Calculated properties

At the PBEsol level, Al<sub>2</sub>InAs<sub>3</sub> (I-4m2) shows a hole eff. mass (directional harmonic avg.) of 0.157 m₀.

According to r²SCAN, ThCuSn (P-6m2) has a ρ of 9.63 g/cm³ and an atomisation energy per atom of 4.87 eV per atom.

At the r²SCAN+U level, Cr<sub>4</sub>Rb<sub>3</sub>F<sub>12</sub> (R-3m) shows a ρ of 4.07 g/cm³ and an energy relative to competing phases of 45 meV atom⁻¹.

In experiments on NaH (Fm-3m), the cohesive energy is 91.8 kcal/mol (298 K). In experiments on NaH (rock-salt, Fm-3m), the density is 1.396 g/cm³. At the PBE level, sodium hydride (F-43m) shows a ρ of 1.12 g/cm³ and an atomisation energy per atom of 1.82 eV per atom.

At the r²SCAN level, BaTiN2 (I-42d) shows a ρ of 5.19 g/cm³, an energy relative to competing phases of 58 meV atom⁻¹ and an atomisation energy per atom of 5.54 eV per atom.

According to r²SCAN+U, AgVF7 (Cmcm) has a maximum local magnetic moment of 0.57 μB, a net magnetization of 0.00 T and an energy gain of the FM state over the most stable alternative spin configuration of -13.1 meV per magnetic atom.

At the PET-OMat-S+D3(BJ) (machine-learned potential) level, an isolated sheet of anhydrous magnesium chloride (parallel-stacked bilayer, Cl on top of Cl) shows an interlayer binding energy of the bilayer of 0.133 J/m2.

At the MACE-MPA-0+D3(BJ) (machine-learned potential) level, ordered Sc<sub>0.5</sub>In<sub>0.5</sub>N (R3m) (under biaxial strain of -1.6% in the (0001) plane) shows an average volume per atom of 14.8 Å3/atom.

According to r²SCAN, Be<sub>2</sub>MgP<sub>2</sub> (P-3m1) has an electronic contribution to the dielectric constant of 8.63, a lowest optical phonon frequency at Γ of 171 cm-1 and a highest phonon frequency at Γ with the non-analytical term correction of 571 cm-1.

At the r²SCAN+U level, Fe2AlTiO6 (P1) shows a maximum local magnetic moment of 3.91 μB, a net magnetization of 0.00 T and an energy gain of the FM state over the most stable alternative spin configuration of -73 meV per magnetic atom.

According to r²SCAN, Au<sub>5</sub>HgKS<sub>4</sub> (P2/m) has an electronic contribution to the dielectric constant of 4.90, a minimum optical vibrational frequency of 7 cm-1, a highest phonon frequency at Γ with the non-analytical term correction of 354 cm-1 and a frequency ω for in-phase motion of potassium and its periodic copies of 55 cm-1.

According to GW (G₀W₀@PBE), rock-salt magnesium monosulfide has a calculated E<sub>g</sub> of 4.20 eV.

According to r²SCAN+U fit to orders, mean field, CoFeF6 (P-1) (transition: Curie) has a mean-field estimate of the Curie point from J<sub>ij</sub> fitted to spin-configuration energies of 567 K.

According to r²SCAN, SrTcO3 (Pm-3m) has a ρ of 6.24 g/cm³, an energy relative to competing phases of 10 meV atom⁻¹ and an atomisation energy per atom of 5.73 eV per atom.

At the r²SCAN+rVV10 level, Ba<sub>2</sub>Si<sub>5</sub>Se<sub>12</sub> (P1) shows a ρ of 4.52 g/cm³, an energy relative to competing phases of 55 meV atom⁻¹ and an atomisation energy per atom of 4.10 eV per atom.

At the PBE+D3(BJ) level, an isolated sheet of MgSn<sub>3</sub>O<sub>4</sub> (Amm2) (1-layer) shows a cleaving energy of 0.46 J/m2.

According to r²SCAN+rVV10, kesterite-type ZnAg<sub>2</sub>GeSe<sub>4</sub> has a net magnetization of 0.00 μB/atom.

At the VASP (PBEsol) level, AlSb:Be ([Be] = 10^19.5 cm⁻³, growth temperature 550 °C, anion share 0.8) shows a log₁₀ of the hole density in cm⁻³ of 19.50, an acceptor binding energy of 0.0286 eV and a dopant supersaturation of -0.0214 eV.

According to r²SCAN, SmTlSe<sub>2</sub> (R-3m) (temperature: 300, carriers: holes, doping: 19) has a μ<sub>h</sub> (AMSET, 300 K, second-best axis) of 49 cm² V⁻¹ s⁻¹, a p-type conductivity at p = 10¹⁹ cm⁻³ and 300 K (AMSET) of 233 S/cm and a hole deformation potential Ξ<sub>h</sub> of 2.8 eV.

According to LDA, Si<sub>2</sub>CGe(100) surface (Pmn2<sub>1</sub>) (thickness t = 6.9 Å) has a surface ionization energy of 5.04 eV.

According to a calculation of effective masses (r²SCAN on HSE06's structure, without spin-orbit coupling), InSnSbO6 (Cm) has a minimum eigenvalue of the hole effective-mass tensor of 2.34 m₀, a highest hole effective mass in any crystal direction of 28.81 m₀, a VB1–VB2 splitting at the VBM of 0.05 eV, a min[E<sub>CB2</sub>(k) − E<sub>CB1</sub>(k)] for k near the CBM (r2SCAN) of 3.24 eV and a smallest energy separation to the next band among states near the valence band maximum of 0.00 eV.

At the VASP (PBEsol) level, GaP:Be ([Be] = 10^18.25 cm⁻³, growth temperature 850 °C, anion share 0.7) shows a log₁₀ of the hole density in cm⁻³ of 18.15, an acceptor binding energy of 0.0392 eV, a log10 of the compensating charge density in cm⁻³ of 13.79 and a dopant supersaturation of -0.724 eV.

Measurements on PbO2 (P42/mnm) at ambient pressure find a volume of 13.87 Å³/atom (diffraction). According to PBEsol, β-PbO2 (P42/mnm) (at 3 GPa) has an average volume per atom of 13.9 Å3/atom.

According to r²SCAN, Na3LuO3 (P63/mmc) has an average volume per atom of 14.6 Å3/atom.